orthorhombic IrRhNiNb (space group #47); r²SCAN; density of states at the Fermi level with spin-orbit coupling 0.39 per eV per atom; atomisation energy per atom including spin-orbit effects 6.14 eV/atom
rhombohedral KScS2 (space group #166); PBEsol; volume 22 Å^3/atom; vs measured: volume 22.76 Å³/atom (292 K, diffraction)
Cu2AuGaS4 (space group I-42m); r²SCAN; shortest Cu–S bond length 2.27 angstrom; shortest Ga–S bond length 2.29 angstrom; shortest Au–S bond length 2.44 angstrom
InAl2SbAs2 (space group Immm); PBEsol+SOC; density of states N(E) averaged over approximately EF ± 0.2 eV 0.461 states/eV per atom